Calculated properties

Compound, Space group, System, Theory, Remark, Result, observed
Sc4CoAu3, P4/mmm, -, r2SCAN, -, unscreened Drude ħω_p 5.09 eV; minimum unscreened plasma energy over polarizations 4.02 eV; lowest volume plasmon energy Ep 12.37 eV; plasmonic figure of merit −ε′/ε″ at 633 nm 0.09; solar absorptivity of the opaque material 44 %; daylight transmittance of a 10 nm film 47 %, -
Sc6AgAu5, Cmmm, -, r2SCAN, -, bandgap calculated with spin–orbit coupling (SOC) 0.00 eV, -
lanthanum rhodium oxide (LaRhO3), Pnma, p-type conduction, HSE06 + spin-orbit coupling, -, maximum S²σ/τ at room temperature 6.7 ×10¹⁰ W/(m K² s); maximum S²σ/τ at 600 K 20 ×10¹⁰ W/(m K² s); maximum S²σ/τ at 900 K 30 ×10¹⁰ W/(m K² s), -
Ta3In, P4/mmm, -, PET-OMAD-S (machine-learned potential), -, wavenumber of the lowest-lying optical phonon at the Brillouin zone centre (negative if imaginary) 119.2 cm^-1, -
InAl2Sb3, Imm2, -, PBE0, -, calculated minimum direct band gap 2.136 eV, -
Rb2Mn2USe6, C2/m, -, r²SCAN+rVV10, -, Mn quadrupolar coupling magnitude 3.23 MHz; position of the highest-frequency peak in the manganese NQR spectrum 0.871 MHz, -
Fe3Si, Fm-3m, "neutral Fe vacancy, site 4a at 0 0 0, Fe-rich", r2SCAN, -, defect formation energy 0.6 eV, -
NbV3Sn2C2, P3m1, -, r2SCAN, -, N(EF) 0.54 per eV per atom, -
La3PdPt2Pb3, P-62m, -, r2SCAN, -, "ε″ (interband, 0.5 eV) 49; ε″ (interband, 0.75 eV) 30; ε″ (interband, 1 eV) 36; ε″ (interband, 1.25 eV) 35; ε″ (interband, 1.5 eV) 36; ε″ (interband, 2 eV) 20", -
In8Sn, I4/mmm, "(001) surface, 7.5 Å film", r2SCAN, -, mean nearest-neighbour distance 3.207 Å; film thickness (nucleus to nucleus) 5.065 Å; minimum nearest-neighbour distance 3.140 Å, -
Nb11Ru, Immm, -, r2SCAN, -, ε1 at 633 nm -5.1; imaginary part of the relative permittivity at 633 nm 26, -
HgTlAt, P4/nmm, -, r²SCAN shifted to the HSE06 gap + spin-orbit coupling, -, index of refraction at 589 nm for light polarized perpendicular to the c-axis 4.36; nc(589 nm) 4.53, -
Zn3(BO3)(PO4), P-6, -, r2SCAN, -, DOS effective mass md* of the conduction band 0.45 m₀; conduction band effective density of states Nc at room temperature 7.6e+18 cm^-3; energy difference between the first and second conduction bands 0.85 eV; hole mass 11 m₀; effective hole mass for density of states calculations 9.4 m₀; Nv at room temperature 7.2e+20 cm^-3, -
CaNiAsH2, P63/mmc, -, r2SCAN, -, Drude plasma frequency 4.78 eV; Fermi-surface rms average of vF 7.07 ×10⁵ m/s; resistivity–mean free path product (ρλ) 15.5 ×10⁻¹⁶ Ω m²; minimum plasma energy ħω_p 4.04 eV; maximum plasma frequency 6.00 eV; best-axis ρλ 11.1 ×10⁻¹⁶ Ω m², -
Na2LiIrH6, P-3m1, -, r2SCAN, -, occupation n_5d per Ir atom 8.2; occupied Ir 5d band centre relative to the VBM -1.11 eV; occupation n_1s per H atom 1.3; occupied H 1s band centre relative to the VBM -2.28 eV, -
LiBaGaP2, C2/m, "(100) surface, 16.2 Å film", r²SCAN+D3(BJ)-ATM, doubtful: it includes the strain energy of another functional's geometry, surface energy γ 1.1 J m⁻², -
TaSe4, P4/mcc, -, r2SCAN, -, occupation n_5d per Ta atom 3.9; occupation n_4p per Se atom 4.2; centre of gravity of the occupied Se 4p states with respect to the Fermi energy -3.86 eV, -
Hf4SiC2, Cmcm, -, r2SCAN, -, Drude plasma frequency 3.50 eV; Fermi-surface rms average of vF 4.70 ×10⁵ m/s; resistivity–mean free path product (ρλ) 19.4 ×10⁻¹⁶ Ω m²; minimum plasma energy ħω_p 2.84 eV; maximum plasma frequency 4.26 eV; best-axis ρλ 13.2 ×10⁻¹⁶ Ω m², -
Al6N5P, P31m, -, EV93, doubtful, hole conductivity effective mass (directional harmonic mean) 0.888 m₀, -
Ba3TiO5 (301), I4/mcm, -, r2SCAN, may be polar, surface energy γ 0.8 J m⁻², -
α-calcium pentafluoroaluminate, -, Ca_i, r²SCAN with HSE06 band edges, further charges may be stable, luminescence band width at room temperature for capture of a hole by the defect with charge +1 0.81 eV, -
LaHfCuAs3, P2_1/m, -, r2SCAN, -, unscreened Drude ħω_p 2.45 eV; minimum unscreened plasma energy over polarizations 1.77 eV; lowest volume plasmon energy Ep 16.13 eV; solar absorptivity of the opaque material 57 %; daylight transmittance of a 10 nm film 37 %; width of the hyperbolic frequency range 0.00 eV, -
Rb2NaVSe4, Fddd, -, r²SCAN+rVV10 shifted to the HSE06 gap, -, refractive index in the long-wavelength limit 2.19; ε∞ 4.80; real refractive index (589 nm) 2.51; optical anisotropy Δn in the long-wavelength limit 0.033; birefringence at 589 nm 0.101; absorption threshold for vertical transitions at α = 1 μm⁻¹ 2.32 eV, -
crystalline Pt3Ti on amorphous ZrO2 with 7 O/nm² between them, -, -, r2SCAN, a learned potential made the glass, "Φm,vac (separated metal slab) 5.427 eV; work of adhesion Wad for rigid separation 4.485 J m⁻²", -
MgPb2S2Se, P-3m1, "Se_Pb^{×}, 24-atom cell", CAM-B3LYP, "doubtful: the k-points may have missed a band edge, or a crossing of bands", calculated width of the largest electronic gap close to EF 3.579 eV; calculated occupied-unoccupied gap 3.579 eV, -
VRuP2, Pmc2_1, -, r2SCAN, -, elastic stiffness C44 153 GPa; elastic stiffness C55 143 GPa; elastic stiffness C66 104 GPa, -
RbTlCaF4, I4mm, -, r2SCAN, -, calculated minimum direct band gap with spin-orbit coupling 4.41 eV, -
strontium magnesium molybdenum oxide (Sr2MgMoO6), I4/m, -, r²SCAN shifted to the HSE06 gap, -, index of refraction at 589 nm for light polarized perpendicular to the c-axis 2.25; nc(589 nm) 2.26, -
K2Pb3(CO3)3F2, P6_3/mmc, -, r²SCAN+rVV10, -, B/G 2.51; speed of sound (longitudinal) 3.93 km/s; shear sound velocity 2.00 km/s; Debye velocity 2.25 km/s; Debye temperature (ΘD) 274 K; minimum phonon thermal conductivity 0.74 W/m-K, -
Ba3SiO, Pnma, -, r²SCAN+rVV10, -, "lattice thermal conductivity κa at room temperature from r2SCAN BTE calculations 1.45 W/m-K; r2SCAN lattice thermal conductivity κL in the b direction at room temperature from the phonon Boltzmann equation 1.50 W/m-K; lattice thermal conductivity along [001] at room temperature obtained by solving the BTE with r2SCAN force constants 1.56 W/m-K; κ-weighted median phonon MFP (r2SCAN, BTE, 300 K) 8.6 nm; average lattice thermal conductivity κL at room temperature without isotope scattering (Boltzmann transport equation, r2SCAN) 1.51 W/m-K; four-phonon scattering rate of heat-carrying phonons normalized to their total rate at room temperature (Boltzmann equation, r2SCAN functional) 12.3 %", "thermal conductivity = 1 W/(m K) (polycrystal, 87% dense, 300 K, less the electrons' part, laser flash)"
Sn2S3(001) deposited on Lu2SiO5(11-1), -, -, r²SCAN+rVV10, -, work of separation per unit area 0.691 J m⁻²; shortest nearest-neighbor distance across the interface 2.28 Å; interface dipole barrier 1.05 eV, -
Cd3Sn3S2Se4, P-3m1, -, PBEsol, -, atomic volume 23 Å3/atom, -